WC-type TaN, 3 GPa by DFT-PBE → average volume per atom 10.8 Å3/atom; vs observed: TaN (P-6m2) at ambient pressure: volume 10.78 Å³/atom (diffraction)
niccolite (NiAs), (11-20) biaxial strain, ε = +1% by DFT-PBE → average volume per atom 14.7 Å3/atom; vs observed: unstrained NiAs (P63/mmc): volume 14.07 Å³/atom (diffraction)
Li13Pb3 in R-3m by DFT-r2SCAN → average volume per atom 19.0 Å3/atom
TeO2 in Fdd2 by PBE0 → average volume per atom 16.3 Å3/atom; vs observed: TeO2 (P41212): volume 14.70 Å³/atom (diffraction)
CrV3O6 in R3 by r2SCAN+U → average volume per atom 10.1 Å3/atom
GdCr2GaGe in I4mm by DFT-r2SCAN → average volume per atom 18.6 Å3/atom
KNbO3 in Pnma by DFT-r2SCAN → average volume per atom 13.0 Å3/atom; vs observed: KNbO3 (P4mm): volume 12.98 Å³/atom (diffraction)
NaAu2 in Fd-3m by DFT-r2SCAN → average volume per atom 20.2 Å3/atom; vs observed: volume 20.16 Å³/atom (diffraction)
Al3P2As in Imm2, ε_[001] = +2%, uniaxial by PET-OMAD-S (machine-learned potential) → average volume per atom 21.4 Å3/atom
zinc-blende GaAs in F-43m, 2 GPa by PET-OMat-S+D3(BJ) (machine-learned potential) → average volume per atom 22.3 Å3/atom; vs observed: GaAs (F-43m) at ambient pressure: volume 22.59 Å³/atom (diffraction)
SiS2 in P4_12_12 by DFT-PBEsol → average volume per atom 21.4 Å3/atom; vs observed: SiS2 (I-42d): volume 21.34 Å³/atom (diffraction)
ramsdellite TiO2 by r2SCAN+rVV10 → average volume per atom 11.1 Å3/atom; vs observed: volume 11.43 Å³/atom (diffraction)
Y4ZrGe3 in P-31m by DFT-PBE → average volume per atom 24.0 Å3/atom
LuCuS2 in P3m1 by revPBE → average volume per atom 20.4 Å3/atom; vs observed: LuCuS2 (Pnma): volume 20.06 Å³/atom (diffraction)
NaCa4Ta3S12 in I-42d by DFT-r2SCAN → average volume per atom 26.9 Å3/atom
In in Pm-3m by SCAN → average volume per atom 27.3 Å3/atom; vs observed: In (I4/mmm): volume 26.14 Å³/atom (diffraction)
NpRh2Al in I4/mmm by DFT-r2SCAN → average volume per atom 17.1 Å3/atom
B1 KI, 2 GPa by PET-OMAD-S (machine-learned potential) → average volume per atom 37.8 Å3/atom; vs observed: KI (Fm-3m) at ambient pressure: volume 43.78 Å³/atom (diffraction)
TlCu3Se2 in C2/m by DFT-r2SCAN → average volume per atom 19.7 Å3/atom
Ba5Mo2Tc2O15 in P-3m1 by r2SCAN+U → average volume per atom 13.7 Å3/atom
Ca2Pb5Si in P4/mmm by DFT-PBEsol → average volume per atom 26.9 Å3/atom
orthorhombic perovskite CaRuO3 by DFT-r2SCAN → average volume per atom 11.3 Å3/atom; vs observed: volume 11.29 Å³/atom (diffraction)
La4Pt5Bi in P4/m, NM calculation by DFT-PBE → average volume per atom 24.6 Å3/atom
AlSb in F-43m, ε_[110] = -1.5%, uniaxial by PBE+D3 → average volume per atom 29.5 Å3/atom; vs observed: unstrained AlSb (F-43m): volume 28.86 Å³/atom (diffraction)
rhombohedral GeTe, (0001) biaxial strain, ε = +0.75% by rSCAN → average volume per atom 28.1 Å3/atom; vs observed: unstrained GeTe (Fm-3m): volume 26.81 Å³/atom (diffraction)
YLuP2O8 in I-4m2 by PET-OMAD-S (machine-learned potential) → average volume per atom 11.8 Å3/atom
CoAuIn2Al2 in R-3m by DFT-r2SCAN → average volume per atom 19.3 Å3/atom
CsCaLaTe3 in Cmcm by DFT-r2SCAN → average volume per atom 44.4 Å3/atom
ThCd2 in P6/mmm by DFT-r2SCAN → average volume per atom 25.4 Å3/atom
CdPbS2 in P-4m2 by DFT-PBEsol → average volume per atom 29.3 Å3/atom
alpha-quartz SiO2, 4 GPa by DFT-PBEsol → average volume per atom 11.7 Å3/atom; vs observed: SiO2 (P3221) at ambient pressure: volume 12.55 Å³/atom (diffraction)
Li5Pt2H12 in C2 by DFT-r2SCAN → average volume per atom 9.3 Å3/atom